Computed values

SrBiO<sub>2</sub>Cl in No. 65 by r²SCAN → formation enthalpy -2.20 eV per atom
Ta<sub>6</sub>Sn<sub>2</sub>B in No. 189, element: Sn by a learned potential, harmonic, on a structure that the potential relaxed and DFT didn't → minimum optical mode frequency at Γ from a machine-learning force field (MLFF, imaginary modes negative) 75 1/cm, ML-potential frequency of the top Gamma-point phonon excluding the LO shift 594 1/cm, minimum phonon frequency over cell-doubling q-points with a machine-learned interatomic potential (negative values denote imaginary frequencies) 43 1/cm, imaginary soft-mode frequency from an ML potential (most negative value, 0 if none) 0 1/cm, maximum phonon frequency (machine-learning potential) 622 1/cm, first moment of the normalised phonon DOS from a machine-learned potential 182 1/cm
CaGeN<sub>2</sub> in No. 33 by r²SCAN → formation enthalpy -0.79 eV per atom
LiSbBr<sub>4</sub> in No. 52 by r2SCAN+rVV10 → volume 31.5 Å³/atom
Hf2Au in I4/mmm, +0.8% biaxial strain in the (001) plane by r²SCAN → (ρλ)_ab 19.35 10⁻¹⁶ Ω m², ρ × λ parallel to the c axis 32.90 10⁻¹⁶ Ω m², total energy per atom referenced to zero strain 1.306 meV per atom, average in-plane stress (tensile positive) 1.267 GPa
NaMo6Se2S6 in R-3 by r²SCAN (remark: the magnetic order is undecided) → maximum local magnetic moment 0.11 Bohr magnetons, μ<sub>0M</sub> 0.05 T, Fermi-level spin polarization magnitude 24 %, min(E<sub>non</sub>-FM) − E<sub>FM</sub> 2 meV per magnetic atom
LiTh2N3 in P-3m1 by r²SCAN → magnetic moment 0.00 μB/atom
B<sub>2</sub>NP in No. 115 by GFN1-xTB (tight binding) → m<sub>h</sub>* (harmonic average over directions) 0.441 m_0, Hill shear modulus 191.6 GPa, Young's modulus (Voigt–Reuss–Hill average) 454.6 GPa, elastic constant C<sub>11</sub> 524.6 GPa, elastic constant C<sub>12</sub> 59.19 GPa
LiOCN in No. 160 by r²SCAN → density 1.89 g/cm^3, energy relative to competing phases 102 meV per atom, cohesive energy E<sub>c</sub> 5.27 eV per atom
KBaCo<sub>2</sub>O<sub>4</sub> in No. 82 by HSE → maximum local magnetic moment 2.86 Bohr magnetons, μ<sub>0M</sub> 0.10 T
LuPtAs in No. 194 by GGA-PBE → density 12.53 g/cm^3, energy relative to competing phases 33 meV per atom, cohesive energy E<sub>c</sub> 5.34 eV per atom, D(E<sub>F</sub>) 0.22 per eV per atom
CaMn<sub>4</sub>Al<sub>8</sub> in No. 139 by r²SCAN → magnetic moment 0.00 μB/atom
Hf<sub>2</sub>WO<sub>7</sub> in No. 147 by GGA-PBE → volume 15.2 Å³/atom
BaAu<sub>2</sub>P<sub>4</sub> in No. 70 by r2SCAN+rVV10 (remark: without LO-TO splitting) → top zone-centre optical mode 456 1/cm
TaNbO<sub>5</sub> in No. 6, Cl<sub>O</sub> defect (next to 2 Ta), site fraction 1/20 by r2SCAN+rVV10 → substitution energy 3.35 eV
SrV<sub>2</sub>(P<sub>2</sub>O<sub>7</sub>)<sub>2</sub> in No. 2 by r2SCAN+U (remark: the magnetic order is undecided) → maximum local magnetic moment 1.55 Bohr magnetons, μ<sub>0M</sub> 0.18 T, min(E<sub>non</sub>-FM) − E<sub>FM</sub> 0.0 meV per magnetic atom
Ruddlesden–Popper LiLaTiO<sub>4</sub> by r²SCAN → calculated minimum direct band gap 2.93 eV
Y<sub>2</sub>V<sub>2</sub>O<sub>3</sub>Se<sub>2</sub> in No. 139 by r²SCAN → density 5.66 g/cm^3, energy relative to competing phases 78 meV per atom, cohesive energy E<sub>c</sub> 6.02 eV per atom
KScTe<sub>2</sub> in No. 166, temperature: 300 by self-consistent phonons (a learned potential corrected by r2SCAN+rVV10, on DFT's structure as the potential relaxed it when warm) → SCPH lowest static phonon frequency of the superlattice at 300 K with an interatomic potential corrected to the r2SCAN level 34 1/cm, static-limit frequency of the lowest-lying mode that doubles the unit cell, from SCPH at 300 K with a machine-learned potential corrected to the r2SCAN level 34 1/cm, static frequency of the lowest Γ-point optical phonon at 300 K from SCPH with an r2SCAN-corrected potential 91 1/cm, SCPH anharmonicity parameter σ at T = 300 K with an interatomic potential corrected to the r2SCAN+rVV10 level 0.23, SCPH atomic volume at 300 K using an r2SCAN-corrected potential 32.45 Å³/atom, vibrational contribution to the free energy at 300 K by SCPH with an interatomic potential corrected to the r2SCAN level -46.5 meV per atom
CuBe<sub>2</sub>BS<sub>4</sub> in No. 31 by HSE → calculated minimum direct band gap 3.85 eV, density 3.21 g/cm^3, energy relative to competing phases 2 meV per atom
Pt<sub>5</sub>SnSi in No. 123 by phonons alone in r2SCAN, at 300 K → electron λ<sub>mfp</sub> (300 K, r2SCAN) 25.7 nm
12R-PbI<sub>2</sub> by HSE → calculated bandgap 2.94 eV [expt.: PbI2 (phase not stated): band gap 2.5 eV (bulk)]
K2NiP2 in Cmcm by r2SCAN with independent particles and r2SCAN's gap → high-frequency dielectric constant ε<sub>∞</sub> in the independent-particle approximation 8.84, spread of the absorption onset energy E<sub>onset</sub> between polarisations 0.30 eV
ThOSe in No. 129 by r²SCAN → calculated minimum direct band gap 1.23 eV [expt.: band gap 1.65 eV (single crystal, single-crystal optical absorption)]